Simulation summary

Formula & Symmetry & Case & Method & Sommerfeld parameter γ [mJ/(mol K²)] & experiment \\
\hline
Ti2BTe & R-3m & - & PBEsol+DMFT & 6.664 & - \\
TaWCr$_{2}$ & Fm$\bar{3}$m, No. 225 & (1 1 0) slab, thickness t = 8.6 Å & PBEsol+DMFT & 13.988 & - \\
V$_{2}$CrRu$_{9}$ & P4/mmm, No. 123 & - & PBEsol+DMFT & 41.00 & - \\
Nb$_{4}$GaC$_{2}$ & R$\bar{3}$m, No. 166 & uniaxial [11$\bar{2}$0] strain of -1% & PBEsol+DMFT & 8.239 & - \\
RuIn2 & P4/mmm & - & PBEsol+DMFT & 3.441 & - \\
Ni$_{2}$Cu$_{2}$Al$_{3}$ & R3m, No. 160 & (11$\bar{2}$0) slab, thickness t = 4.0 Å & PBEsol+DMFT & 21.574 & - \\
TaRuCo & P63/mmc & - & PBEsol+DMFT & 5.889 & - \\
MoP & Cmcm, No. 63 & - & PBEsol+DMFT & 3.104 & MoP (P-6m2): Sommerfeld coefficient 2.38 mJ/(mol K²) (from the heat capacity, on a single crystal) \\
MgTiCu$_{2}$Ga$_{2}$ & P$\bar{3}$m1, No. 164 & - & PBEsol+DMFT & 5.394 & - \\
TiNb$_{3}$W$_{3}$Al & R3, No. 146 & uniaxial [11$\bar{2}$0] strain of +1.5% & PBEsol+DMFT & 9.336 & - \\
V$_{4}$ZnC$_{2}$P & P$\bar{6}$m2, No. 187 & in the V$_{4}$AlC$_{2}$P lattice & PBEsol+DMFT & 9.416 & - \\
FeCo$_{2}$Al$_{3}$ & P4/mmm, No. 123 & (1 0 1) slab, thickness t = 8.0 Å & PBEsol+DMFT & 45.498 & - \\
CrRhNi2 & F222 & - & PBEsol+DMFT & 35.468 & - \\
Nb$_{2}$W & P$\bar{3}$m1, No. 164 & - & PBEsol+DMFT & 7.569 & - \\
CsFe$_{2}$Se$_{3}$ & Cmcm, No. 63 & (1 1 0) slab, thickness t = 22.1 Å & PBEsol+DMFT & 20.142 & - \\
LaRuSi$_{3}$ & Fmm2, No. 42 & - & PBEsol+DMFT & 4.240 & LaRuSi3 (I4mm): Sommerfeld coefficient 6.5 mJ/(mol K²) (at a low temperature, by relaxation calorimetry, on a polycrystal) \\
ordered Zr$_{1.5}$Ti$_{1.5}$Sn & P$\bar{6}$m2, No. 187 & 1/1 superlattice & PBEsol+DMFT & 11.852 & - \\
ZrNbSb & I4/mmm, No. 139 & (0 0 1) slab, thickness t = 7.4 Å & PBEsol+DMFT & 4.713 & - \\
orthorhombic PdSn & - & - & PBEsol+DMFT & 1.108 & - \\
ZnNi & R$\bar{3}$m, No. 166 & - & PBEsol+DMFT & 4.494 & - \\
ordered Zr$_{0.5}$Ti$_{0.5}$Co & Fm$\bar{3}$m, No. 225 & ε$_{biax}$ = -1.6% in the (111) plane & PBEsol+DMFT & 10.106 & - \\
In$_{2}$TeMoO$_{8}$ & Cmmm, No. 65 & - & PBEsol+DMFT & 13.31 & - \\
TiCrAlC & P$\bar{6}$m2, No. 187 & - & PBEsol+DMFT & 8.912 & - \\
Ta2TiSiC4 & P3m1 & - & PBEsol+DMFT & 12.504 & - \\